First-principles data

Q: What does Boltzmann equation in PET-MAD, on a structure that the potential relaxed and DFT didn't give for MgPtO3 (R-3) (temperature: 300)?
A: The mean lattice thermal conductivity at 300 K by the Boltzmann equation in a learned potential is 18.60 W/(m K), the lattice thermal conductivity in its best direction at 300 K by the Boltzmann equation in a learned potential is 21.50 W/(m K), the lattice thermal conductivity in its worst direction at 300 K by the Boltzmann equation in a learned potential is 12.78 W/(m K), the ratio of the best direction's lattice thermal conductivity to the worst's at 300 K by the Boltzmann equation in a learned potential is 1.68, the mean lattice thermal conductivity with one isotope of each element at 300 K by the Boltzmann equation in a learned potential is 18.78 W/(m K) and the mean width of the phonons, as a share of their frequency, at 300 K by the Boltzmann equation in a learned potential is 0.95 %.

Q: What does r²SCAN give for Na3Ag3HgCl8 (R-3m)?
A: The field gradient Vzz (Na) is 0.121 ×10²¹ V/m², the field gradient's asymmetry (Na) is 0.87, the quadrupole coupling size (Na) is 0.303 MHz, the highest NQR line (Na) is 0.170 MHz, the field gradient Vzz (Ag) is -0.60 ×10²¹ V/m² and the field gradient's asymmetry (Ag) is 0.39.

Q: What does r2SCAN+rVV10 give for CdI2 (R-3m) (T = 300 K)?
A: The frequency below which heat is carried in 100 nm grains (50%) is 33 cm-1 and the frequency below which heat is carried in 100 nm grains (90%) is 67 cm-1.

Task: estimate the r²SCAN result for LaScGe2O7 (C2).
Answer: volume 13.7 Å³/atom

Task: estimate the HSE06 result for Bi4AsPSe3S (Cm).
Answer: calculated band gap 0.53 eV

Q: What does PET-MAD-S 1.6 (machine-learned potential) give for ScNi2Si3 (I4/mmm) (uniaxially strained by +3% along [100])?
A: The energy relative to the unstrained cell is 6.925 meV/atom and the uniaxial stress, positive in tension is 5.261 GPa.

Task: estimate the r²SCAN result for Y2CoAl4Si2 (I4/mmm).
Answer: volume 17.9 Å³/atom

Task: estimate the r²SCAN result for Na6Ge2S7 (C2/c).
Answer: electron density of states mass 0.46 m_e, effective density of conduction states at 300 K 7.9e+18 per cm³, distance to the next conduction band 0.31 eV, hole mass 6.1 m_e, hole density of states mass 8.4 m_e and effective density of valence states at 300 K 6.2e+20 per cm³

Q: What does r²SCAN give for LaYCo4B4 (P4/mmm)?
A: The electrons per atom (filled shells, La 5d) is 2.1, the band centre from the Fermi level (filled shells, La 5d) is -2.90 eV, the electrons per atom (filled shells, La 4f) is 0.2, the band centre from the Fermi level (filled shells, La 4f) is -2.05 eV, the electrons per atom (filled shells, Y 4d) is 2.0 and the band centre from the Fermi level (filled shells, Y 4d) is -3.29 eV.

Q: What does r²SCAN give for Au2AgGa (P4/mmm)?
A: The density of states within about 0.2 eV of the Fermi level is 0.331 states/eV per atom, the mean Fermi velocity is 10.47 10⁵ m/s, the Drude plasma energy (mean over directions) is 8.318 eV, the Drude plasma energy (in the basal plane) is 8.610 eV, the Drude plasma energy (along c) is 7.701 eV and the resistivity times mean free path, ρλ (mean over directions) is 8.601 10⁻¹⁶ Ω m².

Task: estimate the Boltzmann equation in PET-MAD, on a structure that the potential relaxed and DFT didn't result for ZnO (F-43m) (temperature: 300).
Answer: mean lattice thermal conductivity at 300 K by the Boltzmann equation in a learned potential 65.69 W/(m K), lattice thermal conductivity in its best direction at 300 K by the Boltzmann equation in a learned potential 65.69 W/(m K), lattice thermal conductivity in its worst direction at 300 K by the Boltzmann equation in a learned potential 65.69 W/(m K), ratio of the best direction's lattice thermal conductivity to the worst's at 300 K by the Boltzmann equation in a learned potential 1.00, mean lattice thermal conductivity with one isotope of each element at 300 K by the Boltzmann equation in a learned potential 74.08 W/(m K) and mean width of the phonons, as a share of their frequency, at 300 K by the Boltzmann equation in a learned potential 0.62 %
Experimentally, ZnO (P63mc) has a thermal conductivity of 60 W/(m K) (300 K).

Task: estimate the HSE06+D3(BJ) result for ordered Hf0.5Ti0.5SeTe (P2/m) (uniaxially strained by +1% along [010]).
Answer: density of states within about 0.2 eV of the Fermi level 0.149 states/eV per atom, energy relative to the unstrained cell 0.834 meV/atom and uniaxial stress, positive in tension 1.075 GPa